Computed values

We ran HSE12s on rock-salt SnSb and found that its calculated energy gap is 0.00 eV. As measured, SnSb (alloy, R-3m) has a band gap of 0 eV (metallic, no gap).

We ran HSE06 on MgCd2ZnSe4 (space group Pm, #6) (at 0.5 GPa) and found that its calculated energy gap is 2.11 eV.

We ran r2SCAN+rVV10 on Rb2B2S7 (space group C2/c, #15) and found that its calculated energy gap is 2.95 eV.

We ran HSE06 on SnIrTe (space group P21, #4) and found that its calculated energy gap is 0.90 eV.